DFT results

1. YAgSn (space group P6_3mc, #186), negative charge carriers (e⁻): HSE06 + spin-orbit coupling max. power factor/τ (T = 300 K) 1.7 ×10¹⁰ W/(m K² s), max. power factor/τ (T = 600 K) 6.6 ×10¹⁰ W/(m K² s), max. power factor/τ (T = 900 K) 13 ×10¹⁰ W/(m K² s)
2. VO(AsO4) (space group Cc, #9): DFT (r2SCAN) volume 12.5 A^3/atom [lab value: VO(AsO4) (P21/c): volume = 11.92 Å³/atom (298 K, diffraction)]
3. Ce4MnBr5 (space group C2/m, #12): r2SCAN+rVV10 Ce 5d PDOS per atom integrated over occupied states 2.0, occupied Ce 5d band center relative to the valence band maximum -2.27 eV, Ce 4f PDOS per atom integrated over occupied states 1.2, occupied Ce 4f band center relative to the valence band maximum -0.35 eV, Mn 3d PDOS per atom integrated over occupied states 5.7, occupied Mn 3d band center relative to the valence band maximum -1.74 eV
4. Cs3LiTi7O16 (space group P1), Ba on Cs's site, site 1a at 0.69 0.32 1.02: r2SCAN with HSE06 band edges (remark: further charges may be stable) ZPL for capture of a valence-band hole (initial charge state 0) 3.85 eV, lattice relaxation energy for hole capture by the 0 charge state 0.94 eV, ⟨ħω⟩ (h⁺ capture, initial q = 0) 75 meV, Huang–Rhys factor (lower bound) for hole capture in the 0 charge state 12.5, classical barrier for nonradiative hole capture in charge state 0 2.25 eV, peak emission energy E_em for hole capture at charge 0 (if radiative) 2.91 eV
5. Ba3CaRuO6 (space group R-3c, #167), (10-11) slab, terminated by Ba over O, from the bulk band edges: DFT (r2SCAN) conduction band minimum below the vacuum level 1.92 eV
6. C2H16N2Na4O16P4Zn (space group P-1): r2SCAN+rVV10 average Bader volume per Na atom 8.6 Å^3, average Bader volume per Zn atom 8.8 Å^3, average Bader volume per C atom 10.1 Å^3, average Bader volume per P atom 3.4 Å^3, average Bader volume per O atom 16.9 Å^3, average Bader volume per N atom 11.9 Å^3
7. K3Lu(PO4)2 (space group P21/m): DFT (r2SCAN) stiffness matrix element C11 90.8 GPa, stiffness matrix element C12 18.2 GPa, stiffness matrix element C13 31.9 GPa, stiffness matrix element C22 137 GPa, stiffness matrix element C23 45.4 GPa, stiffness matrix element C33 158 GPa
8. YPt6Ga4 (space group P-6m2): DFT (r2SCAN) real dielectric function ε_1(633 nm) 0.23, Im(ε) at 633 nm 22
9. MgAl7 (space group Fm-3m, #225), (1 1 0) slab, terminated by half a layer of Al over MgAl3: DFT (r2SCAN) Al surface-atom displacement along the outward normal, referenced to the slab center -0.10 angstrom
10. B-Nb2O5 (space group C2/c), electrons: HSE06 + spin-orbit coupling S (300 K, doping 1e+18 cm⁻³) -625 μV/K, S (300 K, doping 1e+19 cm⁻³) -428 μV/K, S (300 K, doping 1e+20 cm⁻³) -236 μV/K, S (300 K, doping 1e+21 cm⁻³) -90 μV/K
11. FrKI2 (space group R-3m, #166), -3% biaxial strain in the (0001) plane: DFT (PBEsol) lowest zone-centre optic mode frequency (negative when imaginary) 46.31 1/cm, ⟨ε_∞⟩ 3.051, directionally averaged long-wavelength refractive index 1.747, optical anisotropy Δn (n_e − n_o) 0.029
12. B13C2 (space group R-3m, #166), isolated Al solute atom: DFT (r2SCAN) (remark: it replaces C) solution enthalpy at the solid solubility limit -0.38 eV, solute relaxation volume -0.8 Å³ per solute atom
13. C6Br4O6Ru2 (space group C2/m, #12): HSE06+BSE energy of the lowest optically active exciton 2.325 eV
14. Y2HgS4 (space group I-4m2, #119), (1 0 1) slab: r2SCAN+rVV10 γ_surf 0.82 J m⁻²
15. SrIrCuGa (space group R3m, #160): DFT (r2SCAN) shear modulus 27.3 GPa, Young modulus 73.2 GPa, Poisson's coefficient ν 0.34, mass per unit volume 8.02 g/cm3, modulus of hydrostatic compression 71.2 GPa, universal anisotropy index A^U 2.0
16. HfZrO4 (space group Cmmm, #65), zirconium-site aluminum, in the growth that favours it most: r2SCAN with HSE06 band edges defect formation energy ΔH_D,q (q = +1, E_F = E_V) 2.04 eV, defect formation energy ΔH_D,q (q = 0, E_F = E_V) 2.16 eV, defect formation energy ΔH_D,q (q = -1, E_F = E_V) 3.15 eV
17. RbK2YbV2O8 (space group P-3m1, #164): DFT (r2SCAN) conduction-band effective mass 48.00 mₑ
18. Zr2Fe3Ga4 (space group Fmmm, #69): DFT (r2SCAN) Zr 4d PDOS per atom integrated over occupied states 3.1, occupied Zr 4d band center relative to the Fermi level -2.14 eV, Fe 3d PDOS per atom integrated over occupied states 6.7, occupied Fe 3d band center relative to the Fermi level -2.54 eV, Ga 4s PDOS per atom integrated over occupied states 1.1, occupied Ga 4s band center relative to the Fermi level -6.68 eV
19. ZnGa2GeN4 (space group I-42m, #121): r2SCAN+rVV10 volume 11.3 A^3/atom
20. SrYAgSSe2 (space group Cmcm, #63): DFT (LDA) (remark: doubtful: it includes the strain energy of another functional's geometry) enthalpy of formation -1.62 eV atom⁻¹
21. NiTa3S6 (space group P6_322, #182): DFT (r2SCAN) stiffness matrix element C11 235 GPa, stiffness matrix element C12 66.1 GPa, stiffness matrix element C13 35.0 GPa, stiffness matrix element C33 135 GPa, stiffness matrix element C44 52.5 GPa
22. RbSrCoH6 (space group F-43m, #216): DFT (r2SCAN) conduction-band effective mass 0.99 mₑ
23. Ag2TeS3 (space group Cc, #9), tellurium-site niobium: hybrid DFT (HSE06) (0/1+) CTL above the VBM 0.96 eV, (0/1+) CTL below the CBM 1.31 eV, (1-/0) CTL above the VBM 1.35 eV, (1-/0) CTL below the CBM 0.92 eV
24. RhPt3 (space group Pmmn): DFT (r2SCAN) (remark: doubtful) volume 15.1 A^3/atom
25. Zr5MnSb3 (space group P6_3/mcm, #193): optB88-vdW near-Fermi-level density of states (DOS, window half-width ≈ 0.4 eV) 0.791 states/eV per atom, spin polarization near the Fermi level -10.07 %, highest spin magnetic moment among all atomic sites 2.396 μ_B
26. CsF3 (space group R-3m, #166): WC (remark: doubtful) conduction-band effective mass 1.89 mₑ
27. Na2CaCuBr5 (space group Cmc2_1, #36): r2SCAN+rVV10 average Bader volume per Na atom 10.7 Å^3, average Bader volume per Ca atom 13.3 Å^3, average Bader volume per Cu atom 15.0 Å^3, average Bader volume per Br atom 37.9 Å^3
28. ZrGaGe6 (space group Pmma): DFT (r2SCAN) volume 20.6 A^3/atom
29. chalcopyrite AgInTe2, gap: own, wavelength: 248, period: 100, width: 30, height: 150: Meep, on r2SCAN+rVV10 WGP extinction ratio at 248 nm 32.9 dB, TM transmittance of the wire-grid polarizer at 248 nm 44 %
30. vertical WTeSe/MgAl2Se4 heterostructure of monolayers: r2SCAN+rVV10 E_b 14.33 meV/Å², interlayer distance 3.563 angstrom, interfacial dipole shift 0.081 eV
31. GdAu2Si2 (space group I4/mmm), (001) surface, ending in half a plane of Gd over Si: DFT (r2SCAN) tensile surface stress τ averaged over in-plane directions 1.2 N/m
32. amorphous Zr84Ti16 oxide: r2SCAN+rVV10 (remark: a learned potential made the glass) dens. 5.26 g/cm3